DFT results

[DFT-HSE06] elpasolite LuNaCs2F6: calculated least direct gap = 9.03 eV
[diffusion Monte Carlo on cohesion (with LDA's fixed nodes)] IOF3 (space group Cm): cohesive energy by diffusion Monte Carlo = 2.46 eV per atom
[DFT-PBEsol] GaInN2 (space group P3m1, trigonal), -1% biaxial strain parallel to (10-10): lowest optical phonon at the zone centre (negative if imaginary) = 102.7 cm⁻¹
[r²SCAN+rVV10] Mo2NaO4 (space group Pnma, orthorhombic): bulk modulus = 180 GPa
[DFT-r2SCAN] PbF2 (space group P-62c, hexagonal): volume = 16.0 Å³/atom; vs measured: PbF2 (Fm-3m): volume 17.46 Å³/atom (diffraction)
[VASP (PBEsol with hybrid band edges)] CuAlO2:Mg ([Mg] = 10^16.6 cm⁻³, growth temperature 700 °C, anion share 1, Cu share 1): log10 of the compensating charge per cm³ = 16.12, log10 of the solubility per cm³ = 19.50, supersaturation = -0.643 eV
[DFT-PBEsol] 2H-Si: calculated smallest direct gap = 0.966 eV; vs measured: Si (diamond, Fd-3m): smallest direct gap 3.35 eV (0 K, at zone centre)
[our DFT code (r²SCAN)] silicon-doped GaSb with a dopant concentration of 10^18.1 cm⁻³, grown at 520 °C and anion share 0 (remark: in holes, at the solubility limit): log10 of the doping limit per cm³ = 20.34